cubic FeCoAl2 in Fm-3m by HSE12 -> density of states within about 0.2 eV of the Fermi energy 0.225 states/eV per atom, mean Fermi velocity ⟨vF⟩ 8.456 10⁵ m/s
monoclinic Cs3AlTi2O7 in C2/c by r2SCAN -> energy offset between the first and second valence bands 0.00 eV
SrGe2O5 in Cmce by HSE06 -> calculated lowest direct bandgap 4.12 eV, bandgap calculated with spin–orbit coupling (SOC) 4.11 eV
monoclinic PdAu8In2 in C2/m by r2SCAN -> D(EF) with spin-orbit interaction 0.31 per eV per atom
trigonal InAl3N2As2 in P3m1, (11-20) biaxial strain, ε = +0.5% by PBEsol -> density of states within about 0.2 eV of the Fermi energy 0.091 states/eV per atom, E_strain 0.475 meV/atom, avg. in-plane stress (+ = tension) 0.846 GPa
trigonal TiNb3Al2C2 in P3m1 by r2SCAN -> L* value 72, a* value 3, yellowness (b*) -2, colour coordinate C* (CIELAB) 4
trigonal CaSr2Sb2 in P-3m1 by PET-OMAD-S (machine-learned potential) -> bulk modulus 33 GPa
monoclinic Rb2NaBP2 in C2/m by HSE06 -> calculated VBM–CBM gap 2.51 eV
triclinic CrSbO2F6 in P-1 by r²SCAN+U+rVV10 shifted to the HSE06 gap -> refractive index at 589 nm at 33° to the c axis 1.76, n (λ = 589 nm, E at 47° to b) 1.82, n (λ = 589 nm, E at 45° to b) 1.89
orthorhombic C12H8N2O6S in Pmn2_1 by r²SCAN+rVV10 -> energy above the hull (EAH) 472 meV/atom, cohesive energy Ec 5.01 eV atom⁻¹, crystal density 1.70 g/cm3
tetragonal LaAuO in P4/nmm by r²SCAN + spin-orbit coupling (remark: The undoped crystal's own electrons and holes change the coefficient by 10 μV/K or more up to 10¹⁹ per cm³ at 600 K and up to 10²⁰ at 900 K, and the second set's often at heavier doping and lower temperature too. Those values, of which some even have their sign reversed, hang on the gap, and on giving electrons and holes the same relaxation time. r2SCAN usually makes a gap too narrow. HSE06 gives these bands a gap of 0.34 eV) -> equilibrium electron-hole pair density of the undoped crystal at 300 K 8.2e+15 cm⁻³, equilibrium electron-hole pair density of the undoped crystal at 600 K 1.6e+18 cm⁻³, equilibrium electron-hole pair density of the undoped crystal at 900 K 1.2e+19 cm⁻³
Fm-3m SrF2(110) on P63/mmc WSe2(0001) by r²SCAN+rVV10 -> work of separation 0.271 J/m2, shortest film–substrate distance 3.19 angstrom, dipole potential step across the interface 0.0465 eV
FeCo3Ga2 in P-3m1, (10-10) surface, ending in Co2Ga2 over FeCo2Ga by r2SCAN -> workfunction 4.54 eV
tetragonal Tl4PdI6 (101) in P4/mnc by r²SCAN+rVV10 -> E_vac − E_VBM 5.17 eV
orthorhombic terbium manganite in Pnma by PBE -> ε_inf 7.95; vs measured: electronic permittivity 5.37 (orthorhombic distorted perovskite, single crystal, along b, infrared reflectivity)
YCr(BO3)2 in R-3, transition: either by HSE06 fit to orders -> Weiss temperature θ from exchange constants fitted to HSE06 spin-configuration energies 7 K
triclinic Co(C2H8N2)(C2O4) in P-1 by r²SCAN+rVV10 (remark: without LO-TO splitting) -> highest phonon wavenumber at q = 0 (without LO–TO splitting) 3466 cm-1
orthorhombic La3Y3Si4 in Amm2 by r2SCAN -> mean atoms-in-molecules (AIM) charge on La 0.76 e, mean atoms-in-molecules (AIM) charge on Y 1.46 e, mean atoms-in-molecules (AIM) charge on Si -1.66 e
ZrTaAlC in P-3m1 by r2SCAN -> magnitude of e²qQ/h at the Ta site 102 MHz, frequency of the uppermost Ta NQR line 21.9 MHz, principal EFG component Vzz at the Al site -4.63 ×10²¹ V/m², EFG asymmetry (Al) 0.00, magnitude of e²qQ/h at the Al site 16.4 MHz, frequency of the uppermost Al NQR line 4.92 MHz
hexagonal Ba3Fe2PtO9 in P6_3mc, at a temperature of 600 K by r²SCAN+U -> median mean free path of heat-carrying phonons 6.6 nm, median vg of heat-carrying phonons 2.7 km/s, median heat-carrier lifetime 2.5 ps
La3Au2Sb3 in P63/mmc by r²SCAN+rVV10 -> average volume of lanthanum atoms by Bader partitioning 23.3 Å3, average volume of gold atoms by Bader partitioning 25.8 Å3, average volume of antimony atoms by Bader partitioning 35.9 Å3
hexagonal copper germanide in P6_3/mmc by r2SCAN -> G 51 GPa, modulus of elasticity in tension 137 GPa
cubic Rh2ZnSn in Fm-3m by r2SCAN -> unscreened Drude plasma frequency ħω_p 5.10 eV, lowest bulk plasmon energy 18.33 eV, solar energy absorption of an opaque layer 47 %, T_lum (film thickness 10 nm) 28 %, average interband contribution to Im(ε) in the 800–2500 nm range 18
orthorhombic Sc3OS in Cmcm by r2SCAN -> formation energy from the elements -2.06 eV atom⁻¹